Calculations on pyrite-type SiN$_2$ (-2% uniaxial strain parallel to [111]) with r2SCAN+D3(BJ) yield a lowest optical phonon at the zone centre (negative if imaginary) of 425.0 cm⁻¹, a mean electronic relative permittivity of 5.141, a long-wavelength refractive index (mean over directions) of 2.267 and a birefringence (extraordinary less ordinary index) of -0.026.
With r²SCAN, we obtain for sodium silver sulfide (Na$_3$AgS$_2$) (space group Ibam, orthorhombic) a static dielectric constant of 6.4.
Calculations on palladium silicide (Pd$_{13}$Si$_2$) (space group P$\bar{1}$, triclinic) with r²SCAN yield a net magnetic moment of 0.00 μB per atom.
Calculations on lithium neptunium chloride (LiNpCl$_5$) (space group C2/c, monoclinic) with r2SCAN+rVV10 yield a mean electron effective mass of 7.00 electron masses.
With r²SCAN, we obtain for MnSn2 (space group I4/mmm) (remark: not the ground state) an elastic constant C33 of 42.71 GPa, an elastic constant C44 of -68.81 GPa and a largest spin moment on one atom of 4.082 μB. Measurements on MnSn2 (I4/mcm) find an ordered moment of 2.33 μB (for Mn, neutron diffraction).
Calculations on intermetallic Ag$_4$AuGa$_4$ (space group I4/mmm, tetragonal) with r²SCAN yield a reflectance (450 nm) of 78 %, a reflectance (550 nm) of 78 %, a reflectance (633 nm) of 79 % and a reflectance (650 nm) of 80 %.
Calculations on cadmium zinc sulfide (Cd$_4$ZnS$_5$) (space group R3m, rhombohedral) with r²SCAN yield a formation energy of -0.81 eV per atom.
With r2SCAN+rVV10, we obtain for C$_{20}$H$_{18}$N$_2$O$_2$S$_2$ (space group P$\bar{1}$, triclinic) a mean Bader charge (C) of 0.15 e, a mean Bader charge (H) of 0.11 e, a mean Bader charge (O) of -1.19 e, a mean Bader charge (N) of -1.34 e and a mean Bader charge (S) of 0.10 e.